| Formula | Symmetry | System | Functional | Remark | Result | experimental value |
|---|---|---|---|---|---|---|
| CrB-type CaSi | Cmcm | - | r2SCAN | - | mean atomic volume 23.7 Å³ per atom | volume = 24.22 Å³/atom (diffraction) |
| trigonal BaRaPd<sub>2</sub>O<sub>6</sub> | P3m1 | - | r2SCAN | - | D<sub>calc</sub> 7.213 g/cm³; mean NN distance 2.175 angstrom; lattice parameter a 5.793 angstrom; lattice parameter c 5.324 angstrom; average distance from the Ba site to its 3 nearest neighbors 2.803 angstrom | - |
| monoclinic La<sub>3</sub>RhAu<sub>2</sub> | C2/m | - | r2SCAN | - | λ at the reflectance dip 480 nm; minimum reflectance of the dip 39 % | - |
| tetragonal ordered Sc<sub>0.8</sub>Al<sub>0.2</sub>N | I4/m | - | PET-OMAD-S (machine-learned potential) | - | softest optical mode frequency at q = 0 (negative if unstable) 108.3 cm⁻¹ | - |
| TcBa₂Se₄ | I4/mmm | +1.2% biaxial strain parallel to (100) | r2SCAN | - | density of states within about 0.2 eV of the Fermi energy 0.563 states/eV per atom; ΔE vs. the undeformed cell 1.867 meV per atom; average of the two in-plane principal stresses (tension taken as positive) 0.927 GPa | - |
| orthorhombic CaCu<sub>2</sub>O<sub>4</sub> | Pmna | holes in the valence band | r²SCAN + spin-orbit coupling | The undoped crystal's own electrons and holes change the coefficient by 10 μV/K or more up to 10¹⁹ per cm³ at 900 K, and the second set's often at heavier doping and lower temperature too. Those values, of which some even have their sign reversed, hang on the gap, and on giving electrons and holes the same relaxation time. r2SCAN usually makes a gap too narrow | absolute Seebeck coefficient S(T = 900 K) at doping level N = 1e+18 cm⁻³ -110 μV K⁻¹; absolute Seebeck coefficient S(T = 900 K) at doping level N = 1e+19 cm⁻³ 590 μV K⁻¹; absolute Seebeck coefficient S(T = 900 K) at doping level N = 1e+20 cm⁻³ 457 μV K⁻¹; absolute Seebeck coefficient S(T = 900 K) at doping level N = 1e+21 cm⁻³ 262 μV K⁻¹ | - |
| hexagonal Gd<sub>3</sub>CuSiS<sub>7</sub> | P6<sub>3</sub> | - | r2SCAN | - | rms vibrational amplitude of gadolinium in the c direction at 298 K 0.089 angstrom; root-mean-square displacement of gadolinium perpendicular to the c axis at 298 K 0.082 angstrom; rms vibrational amplitude of copper in the c direction at 298 K 0.130 angstrom; root-mean-square displacement of copper perpendicular to the c axis at 298 K 0.088 angstrom; rms vibrational amplitude of silicon in the c direction at 298 K 0.072 angstrom; root-mean-square displacement of silicon perpendicular to the c axis at 298 K 0.082 angstrom | - |
| Pa2Co4GaP3 | P-4m2 | - | r2SCAN | - | magnetic moment 0.00 Bohr magnetons per atom | - |
| monoclinic Mg<sub>3</sub>Pd<sub>4</sub>Ga<sub>7</sub> | C2/m | - | r2SCAN | - | Pd 4d PDOS at E<sub>F</sub> (states/eV/Pd atom) 0.17; Ga 4s PDOS at E<sub>F</sub> (states/eV/Ga atom) 0.074; Ga 4p PDOS at E<sub>F</sub> (states/eV/Ga atom) 0.35 | - |
| tetragonal ZrTa<sub>2</sub>Ga<sub>2</sub> | P4/mbm | - | r2SCAN | - | absorptive part of the interband relative permittivity at 0.5 eV 32; absorptive part of the interband relative permittivity at 0.75 eV 26; absorptive part of the interband relative permittivity at 1 eV 23; absorptive part of the interband relative permittivity at 1.25 eV 23; absorptive part of the interband relative permittivity at 1.5 eV 20; absorptive part of the interband relative permittivity at 2 eV 16 | - |
| orthorhombic Ti<sub>5</sub>Sn | Cmmm | - | r2SCAN | - | compression modulus 112 GPa | - |
| orthorhombic CsMgAuSe<sub>2</sub> | Cmme | - | PBEsol | - | low-frequency dielectric constant 10.3 | - |
| orthorhombic TaCoSi | Pnma | (012) surface, no spin | PBEsol | - | E<sub>surf</sub> 3.14 J/m2 | - |
| C7H4BrNO3 | P21/c | - | r²SCAN+rVV10 | - | formation energy per atom -0.10 eV per atom | - |
| tetragonal Rb<sub>2</sub>AsOF<sub>5</sub> | I4mm | - | r2SCAN | - | m<sub>e</sub>* 0.83 m_0 | - |
| rhombohedral ordered ZnS<sub>0.25</sub>Se<sub>0.25</sub>Te<sub>0.5</sub> | R3m | - | HSE06 | - | softest optical mode frequency at q = 0 (negative if unstable) 37.51 cm⁻¹ | - |